Simulation summary

DFT-PBE run on tetragonal RuIn3 [#136], +3% uniaxial strain along [110] finished: elastic strain energy = 7.343 meV/atom, stress along the uniaxial loading direction (positive for tension) = 3.354 GPa
DFT-r2SCAN run on orthorhombic K2PdTeO5 [#74] finished: V/N = 14.5 Å3/atom
DFT-PBEsol run on K3Au4 [R-3m], compare: mixture finished: V_PBEsol = 28.83 Å3/atom, energy of formation ΔEf (GGA-PBEsol) = -0.233 eV per atom
DFT-PBE run on tetragonal MoP [#109] finished: lowest ω_opt(Γ) (< 0 if imaginary) = 146.6 1/cm
r2SCAN+rVV10 run on trigonal Ta2N3 [#164] finished: E_f = -1.03 eV per atom
r2SCAN+rVV10 run on rhombohedral ordered In0.5Al0.5N [#160], +3% biaxial strain in the (0001) plane finished: calculated electronic band gap = 1.20 eV [lab value: In0.5Al0.5N (alloy, wurtzite, P63mc): optical gap = 2.56 eV (film, sputtered on sapphire, degenerate n-type 10^20-10^21 cm-3, Burstein-Moss shifted)]
DFT-r2SCAN run on monoclinic Na5Li2Mn3Se10 [#12] finished: calculated electronic band gap = 0.00 eV
r2SCAN, for the best-conducting or the mean polarisation run on hexagonal Mg2CdZn3 [#194] finished: lowest plasmon energy for the most conductive or the average polarisation = 11.18 eV
DFT-PBEsol run on NiS [P63/mmc], on the lattice of NiSe finished: ρ0λ averaged over transport directions = 8.637 10⁻¹⁶ Ω m², ρ0λ within the basal plane = 11.61 10⁻¹⁶ Ω m², ρ0λ along c = 5.714 10⁻¹⁶ Ω m², elastic stiffness coefficient c11 = 66.06 GPa, elastic stiffness coefficient c12 = 104.5 GPa, elastic stiffness coefficient c13 = 44.10 GPa
DFT-r2SCAN run on hexagonal TiCdB [#194] finished: shear modulus G = 76 GPa, modulus of elasticity in tension = 190 GPa
LDA (VWN) run on hexagonal YFeCuNi3 [#187] finished: density of states N(E) averaged over approximately EF ± 0.4 eV = 0.902 states/eV per atom, spin polarization near EF = -37.46 %, highest spin magnetic moment among all atomic sites = 2.260 Bohr magnetons
DFT-r2SCAN run on cubic GdPdPt4 [#216] finished: crystal density = 16.45 g/cc, energy above the lowest-energy combination of other phases = -32 meV/atom, E_coh per atom = 5.88 eV per atom, DOS(EF) = 0.54 per eV per atom
G₀W₀@r2SCAN (with r2SCAN's spin-orbit coupling added) run on orthorhombic Cs2Se3S2 [#36] finished: calculated minimum direct band gap (G0W0+SOC) = 2.31 eV, calculated minimum direct gap minus fundamental gap from G0W0 with spin-orbit coupling = 0.11 eV
r2SCAN+U run on KBaCo2O4 [I-4] finished: crystal density = 4.93 g/cc, energy above the lowest-energy combination of other phases = 33 meV/atom
DFT-PBEsol run on tetragonal Ga2NP [#115] finished: crystal density = 4.981 g/cc, mean nearest-neighbour (NN) spacing = 2.099 Å, a = 3.523 Å, c-axis length = 4.954 Å, ⟨d⟩ from the Ga site to its 4 NNs = 2.160 Å
r2SCAN+rVV10 run on monoclinic SrPd2Bi2 [#11] finished: net magnetic moment μ = 0.00 μB per atom
r2SCAN+rVV10 run on tetragonal BaHgSbF [#129] finished: E_f = -1.92 eV per atom
DFT-r2SCAN run on rhombohedral LiAl(CO3)2 [#148] finished: crystal density = 2.95 g/cc, E_coh per atom = 5.84 eV per atom
PET-OMAD-S (machine-learned potential) run on C54 TiSi2, at 8 GPa (remark: without LO-TO splitting) finished: ω_max(Γ) = 463 1/cm
DFT-PBEsol run on cubic TaWMoRu [#216] finished: lowest ω_opt(Γ) (< 0 if imaginary) = 121.9 1/cm, λ = 0.999, electronic mean free path ℓ at 300 K = 2.954 nm
Tersoff (force field) run on β-BeO finished: V/N = 7.9 Å3/atom [lab value: volume = 6.97 Å³/atom (diffraction)]
MACE-MPA-0 (machine-learned potential) run on hexagonal TiMoAlC [#186] finished: lowest ω_opt(Γ) (< 0 if imaginary) = 80.73 1/cm
DFT-r2SCAN run on monoclinic Cu9O10 [#10] finished: crystal density = 5.54 g/cc, E_coh per atom = 4.05 eV per atom, DOS(EF) = 0.16 per eV per atom
DFT-PBEsol run on tetragonal Ti2Cd [#139], +0.8% biaxial strain in the (001) plane (remark: without LO-TO splitting) finished: ω_max(Γ) = 273 1/cm
r2SCAN+U run on trigonal LiYMo3O8 [#156] finished: calculated electronic band gap = 1.38 eV
a study of an altermagnet's splitting in HSE06 (with r2SCAN's k-mesh correction) run on cubic FeO(OH) [#198] finished: mean altermagnetic spin-splitting energy calculated with the HSE06 hybrid functional = 0.053 eV
DFT-PBEsol run on CsLiF2 [P4/mmm] finished: B0 = 31 GPa
PBE+U run on γ-HMnO2, at 16 GPa finished: CBM effective mass = 1.46 m_0
DFT-PBEsol run on tetragonal SrRh2P2 [#139] finished: intrinsic (phonon-limited) resistivity along the easy transport direction at 300 K = 33.75 μΩ cm, ratio of the resistivity along the least conductive direction to that along the most conductive = 1.02, Ziman resistivity ρe-ph at T = 77 K = 5.48 μΩ cm, temperature coefficient of resistivity (TCR) due to electron-phonon scattering at 300 K = 0.37 % per K, τ_Drude(300 K) = 7.6 fs, plasma frequency (PBEsol) = 4.36 eV
DFT-PBE run on orthorhombic SrSnS3 [#62] finished: calculated minimum direct energy gap = 1.06 eV
DFT-PBEsol run on α-Ti [#194], -0.8% biaxial strain in the (0001) plane finished: electrical resistivity at 300 K = 45.7 μΩ cm [lab value: unstrained Ti (α hcp, P63/mmc): resistivity = 42 μΩ cm]
DFT-r2SCAN run on Bi2Sb [P-3m1] finished: V/N = 32.8 Å3/atom